Formula & Symmetry & Case & Theory & Compression modulus [GPa] & experiment \\
\hline
HfTiCAs & P3m1, trigonal & - & PET-MAD-S 1.6 (machine-learned potential) & 147 & - \\
NiGaO$_5$P & C2/c, monoclinic & - & r2SCAN & 174 & - \\
zinc selenide (ZnSe) & - & at 2 GPa & PBEsol & 75 & ZnSe (zincblende, F-43m) at ambient pressure: bulk modulus = 62 GPa (ultrasonic) \\
SrCO3 & P21/m & - & r2SCAN & 63 & SrCO3 (Pnma): bulk modulus = 62 GPa (powder, high-pressure X-ray diffraction) \\
Sc3BTl & Pm-3m & - & PET-OMAD-S (machine-learned potential) & 74 & - \\
AlInNSb & R3m, rhombohedral & - & PBEsol & 71 & - \\
V3Co & Pm-3n & - & PBEsol & 232 & - \\
Ni2Pt2Cd & I4/mmm & - & r2SCAN & 193 & - \\
B2 cesium iodide & - & - & LDA & 17 & bulk modulus = 11.9 GPa (CsCl structure, from equation-of-state fit, high-pressure X-ray diffraction) \\
Ta & Im-3m & - & PBEsol & 211 & bulk modulus = 196.3 GPa \\
AlBaSiH & P3m1, trigonal & - & PET-OMAD-S (machine-learned potential) & 49 & - \\
Ga2PSb & P3m1 & - & PBEsol & 63 & - \\
VWC$_2$ & P$\bar{4}$m2, tetragonal & - & MACE-MPA-0 (machine-learned potential) & 187 & - \\
HgZn2S3 & P3m1 & - & PBEsol & 70 & - \\
HgCd$_2$S$_3$ & P3m1, trigonal & - & PET-OMAD-S (machine-learned potential) & 60 & - \\
BGaAs$_2$ & P$\bar{4}$m2, tetragonal & - & PBEsol & 96 & - \\
CrCsTe$_2$ & R$\bar{3}$m, rhombohedral & - & r²SCAN+rVV10 & 37 & - \\
perovskite potassium magnesium fluoride & Pm$\bar{3}$m, cubic & - & PET-MAD-S 1.6 (machine-learned potential) & 81 & bulk modulus = 71.2 GPa (cubic perovskite, high-pressure synchrotron powder x-ray diffraction) \\
PtHfSi & F$\bar{4}$3m, cubic & - & vdW-DF-cx & 182 & - \\
MgY$_2$B$_6$ & R$\bar{3}$m, rhombohedral & - & PBE & 157 & - \\
Zr$_5$HfN$_6$ & C2/m, monoclinic & - & PET-OMAD-S (machine-learned potential) & 245 & - \\
HfZr3Ni4Sn4 & P-43m & - & PET-OMAD-S (machine-learned potential) & 126 & - \\
Ti$_2$Ni$_3$S$_2$ & R$\bar{3}$m, rhombohedral & - & PBEsol & 149 & - \\
Al$_2$W$_3$TiC$_2$ & P3m1, trigonal & - & r2SCAN & 201 & - \\
In$_4$PdLa & Cmcm, orthorhombic & - & r2SCAN & 71 & - \\
Hf$_2$ScB$_6$ & P6$_3$/mmc, hexagonal & - & r2SCAN & 237 & - \\
AlZrHfN$_3$ & I4mm, tetragonal & - & PBEsol & 261 & - \\
D022 niobium trialuminide & I4/mmm, tetragonal & - & PBEsol & 134 & - \\
Hf2ZrC2N & P3m1 & - & PET-OMAD-S (machine-learned potential) & 235 & - \\
HfZrCN & P4/mmm, tetragonal & - & PBEsol & 261 & - \\
Al$_2$RhLi & Fm$\bar{3}$m, cubic & - & PBEsol & 129 & - \\
VHf$_2$CN$_2$ & P3m1, trigonal & - & PBEsol & 268 & - \\